Calculated properties

| Compound | Space group | experiment | Functional | Result |
|---|---|---|---|---|
| CaMg2 | Fd-3m | CaMg2 (P63/mmc): heat capacity 74.31 J/(mol K) (polycrystal, 298.15 K, drop calorimetry) | r2SCAN, quasi-harmonic to first order, at constant pressure, with the electrons' part, if any | heat capacity at constant pressure at 300 K by r2SCAN 74.1 J/(mol K) |
| orthorhombic intermetallic NbIr2Al6 | Fmmm | - | PBEsol+DMFT | electronic heat capacity coefficient γ 17.802 mJ/(mol K²) |
| rock-salt BaTe | Fm-3m | standard entropy 99.6 J/(mol K) (298 K) | r2SCAN+rVV10 | vibrational entropy (50 K) 20.6 J/(mol K); vibrational entropy (100 K) 47.6 J/(mol K); vibrational entropy (200 K) 79.8 J/(mol K); vibrational entropy (298 K) 99.4 J/(mol K); vibrational entropy (600 K) 134.0 J/(mol K); vibrational entropy (1000 K) 159.4 J/(mol K) |
| Ti3Mo2Pd | P4/mmm | - | r2SCAN | energy above hull 41 meV/atom; cohesive energy 5.19 eV/atom; states at Fermi level 0.96 per eV per atom; unenhanced Sommerfeld coefficient 13.56 mJ/(mol K²); density 7.80 g/cm³ |